{"formula": "NaHfSe₂", "sg": "R3̄m", "xc": "r2SCAN+rVV10", "smallest principal plasma frequency ħω_p [eV]": 1.38, "flat-surface solar absorptance [%]": 61, "Q_LSP (−ε′/ε″) at 633 nm": 0.00, "reflectance at 633 nm [%]": 10, "daylight transmission through a film of thickness 10 nm [%]": 84}
{"formula": "SiCl₂", "sg": "Pnma", "xc": "r2SCAN+rVV10", "density [g/cm³]": 2.02, "energy relative to competing phases [meV atom⁻¹]": 75, "atomization energy per atom [eV/atom]": 3.66}
{"formula": "OsSiS", "sg": "Pmn2₁", "xc": "GGA-PBEsol", "theoretical Eg (direct) [eV]": 0.95}
{"formula": "defect chalcopyrite HgGa₂Te₄", "xc": "PET-OMAD-S (machine-learned potential)", "remark": "without LO-TO splitting", "maximum zone-center phonon frequency (no LO-TO splitting) [cm^-1]": 216}
{"formula": "GdRhC6", "sg": "P-62m", "xc": "r²SCAN", "density [g/cm³]": 5.84, "energy relative to competing phases [meV atom⁻¹]": 54, "atomization energy per atom [eV/atom]": 7.04, "DOS at EF [per eV per atom]": 0.16}
{"formula": "W2IrCu", "sg": "Pmm2", "xc": "SevenNet-l3i5 (machine-learned potential)", "frequency of the lowest Γ-point optical mode (negative values denote imaginary frequencies) [cm^-1]": 49.98}
{"formula": "Rb₃SiF₇", "sg": "P4/mbm", "experiment": "volume = 16.77 Å³/atom (diffraction)", "xc": "r²SCAN", "V/N [Å³/atom]": 16.4}
{"formula": "CsPbF₃", "sg": "R3c", "experiment": "CsPbF3 (Pm-3m): density = 6 g/cm³", "xc": "r2SCAN+rVV10", "density [g/cm³]": 6.15, "energy relative to competing phases [meV atom⁻¹]": 8, "atomization energy per atom [eV/atom]": 4.05}